| Crystal | Symmetry | System | observed | Method | Remark | Highest zone-center phonon [cm⁻¹] |
|---|---|---|---|---|---|---|
| Nb4Ga3 | P6/mmm | - | - | GGA-PBEsol | without LO-TO splitting | 302 |
| TaRuFeIn | F4̄3m | - | - | HSE | without LO-TO splitting | 260 |
| MnHfBr6 | P-31c | - | - | r2SCAN+U+rVV10 | without LO-TO splitting | 239 |
| CeB2O4Cl | P-1 | - | - | r2SCAN+U | without LO-TO splitting | 1460 |
| wolframite-type indium orthovanadate | - | - | InVO4 (Cmcm): highest zone-centre phonon = 918 cm⁻¹ (Raman) | r²SCAN | without LO-TO splitting | 827 |
| MnBr₂·2H₂O | C2/m | - | - | r2SCAN+U+rVV10 | has imaginary modes; without LO-TO splitting | 3597 |
| PbSnS₂ | C2/m | - | - | GGA-PBEsol | without LO-TO splitting | 230 |
| Ba₂PtIrSb₂ | P6̄m2 | - | - | r²SCAN | without LO-TO splitting | 191 |
| TaHfVN₃ | P6̄ | - | - | GGA-PBEsol | without LO-TO splitting | 714 |
| PbCl₄ (tetrachloroplumbane) | I4̄2m | pressure: 3 GPa | - | PBEsol+D3(BJ) | without LO-TO splitting | 337 |
| CaLiPb | I4/mmm | - | - | WC | without LO-TO splitting | 364 |
| Hf3NiPd3As4 | Pm | - | - | r²SCAN | without LO-TO splitting | 265 |
| Rb3Nb(O2)4 | I-42m | - | highest zone-centre phonon = 838 cm⁻¹ (powder, Raman) | r²SCAN | without LO-TO splitting | 910 |
| Nd₂FeRhO₆ | P4/mmm | - | - | PET-OMat-S (machine-learned potential) | without LO-TO splitting | 732 |
| CdHgZn2S4 | Cm | +1.5% uniaxial strain along [010], other dimensions held | - | r²SCAN | without LO-TO splitting | 311 |
| β-YPS | C2/m | - | - | r²SCAN | without LO-TO splitting | 1081 |
| α-niobium(IV) oxide | - | pressure: 1.5 GPa | - | PET-MAD-S 1.6 (machine-learned potential) | without LO-TO splitting | 746 |
| YScPdCu | F4̄3m | - | - | SevenNet-0 (machine-learned potential) | without LO-TO splitting | 176 |
| NbVO₄ | C2/m | - | - | r2SCAN+U | without LO-TO splitting | 856 |
| AgInC₄P₂N₂ | Cmm2 | - | - | GGA-PBEsol | without LO-TO splitting | 2227 |
| LuPt | Cmcm | keeping the YPt lattice | - | GGA-PBEsol | without LO-TO splitting | 120 |
| CaP₂S₄ | I4/m | - | - | PET-MAD-S 1.6 (machine-learned potential) | without LO-TO splitting | 429 |
| SnSSe | P21/m | - | - | rev-vdW-DF2 | without LO-TO splitting | 285 |
| β-gallium sesquioxide | - | +1.2% biaxial strain parallel to (100) | unstrained Ga2O3 (monoclinic beta, C2/m): highest zone-centre phonon = 766.7 cm⁻¹ (single crystal, 300 K, Raman scattering) | r²SCAN | without LO-TO splitting | 749 |